{"compound": "Cmc21 Mg2PN3(100) on P-3m1 CaCd2Sb2(10-11)", "method": "r²SCAN+rVV10 with HSE06 band edges", "valence band offset E_v(Mg2PN3) − E_v(CaCd2Sb2) [eV]": -1.63, "conduction band offset E_c(Mg2PN3) − E_c(CaCd2Sb2) [eV]": 2.94}
{"compound": "barium gallium silicide Ba5GaSi2", "space_group": "I4/mcm", "method": "DFT (r2SCAN)", "spontaneous magnetization [T]": 0.027, "spin polarisation P(E_F) [%]": -64}
{"compound": "palladium chromium protactinium oxide PdCrPaO6", "space_group": "P-31c", "method": "DFT (r2SCAN)", "main component V_zz of the EFG tensor at Cr [×10²¹ V/m²]": -0.42, "η_Q(Cr)": 0.75, "magnitude of e²qQ/h at the Cr site [MHz]": 1.52, "highest zero-field quadrupole resonance frequency of the Cr nuclei [MHz]": 0.831, "main component V_zz of the EFG tensor at O [×10²¹ V/m²]": 12.6, "η_Q(O)": 0.56}
{"compound": "Ta-Co-Ni-Ru compound TaCoNiRu", "space_group": "Pmmm", "method": "DFT (r2SCAN)", "fractional change in magnetic moment per fractional change in volume": 1.66, "bulk modulus of elasticity [GPa]": 234}
{"compound": "W2SeS3", "space_group": "Pm", "system": "neutral vacant W site, W-rich growth, Wyckoff site 1b at x = 0.49, y = 0.5, z = 1.0", "method": "r²SCAN+rVV10", "formation energy of the unrelaxed defect [eV]": 6.65, "total moment difference (final − initial) [μ_B]": 0.0}
{"compound": "manganese iridium germanide MnIr4Ge6", "space_group": "I-42m", "method": "PBEsol+DMFT", "remark": "not the ground state", "largest long-lived d-shell local moment in the paramagnetic state [μ_B]": 4.187, "largest instantaneous d-shell magnetic moment [μ_B]": 4.251}
{"compound": "Sr2Co(SO3)3", "space_group": "P-1", "method": "Boltzmann equation in r²SCAN+U", "κ_C/(κ_P + κ_C) at T = 300 K (r2SCAN+U phonon BTE) [%]": 26.96, "mean phonon Γ/ω (r2SCAN+U, 300 K) [%]": 4.0}
{"compound": "Mg-Cu compound Mg2Cu", "space_group": "P6_3/mmc", "method": "AM05", "atomic volume [Å^3/atom]": 17.4, "observed": "Mg2Cu (Fddd): volume = 18.22 Å³/atom (diffraction)"}